orthorhombic Sr₃SnSe₄ (space group Pmn2₁) by r²SCAN → atomic volume 30.8 Å3/atom
rock-salt zirconium(III) nitride, at 4 GPa by GGA-PBE → atomic volume 12.1 Å3/atom; vs expt.: ZrN (Fm-3m) at ambient pressure: volume = 11.99 Å³/atom (diffraction)
hexagonal WC (space group P-6m2) by GGA-PBE → atomic volume 10.6 Å3/atom; vs expt.: volume = 10.38 Å³/atom (diffraction)
cubic NbRu₃B (space group Pm3̄m), no spin by r²SCAN → atomic volume 13.3 Å3/atom
rhombohedral LaMoO₃ (space group R3̄c) by r²SCAN → atomic volume 13.1 Å3/atom
rhombohedral zinc germanium dinitride (space group R3̄m), -3.6% biaxial strain in the (0001) plane by PBEsol+D3 → atomic volume 8.8 Å3/atom; vs expt.: unstrained ZnGeN2 (Pna21): volume = 11.40 Å³/atom (diffraction)
monoclinic Al₃O₄F (space group Cc) by r²SCAN → atomic volume 8.9 Å3/atom
L21 NbNi₂Al by GGA-PBEsol → atomic volume 13.0 Å3/atom
hexagonal Sr₂Ir₃Be (space group P6₃/mmc) by r²SCAN → atomic volume 18.3 Å3/atom
trigonal K₂LiInF₆ (space group P3̄m1) by PBE0 → atomic volume 16.1 Å3/atom
cubic VNb (space group Pm3̄m) by GGA-PBEsol → atomic volume 15.3 Å3/atom
LaPtP (space group I41md) by r²SCAN → atomic volume 21.2 Å3/atom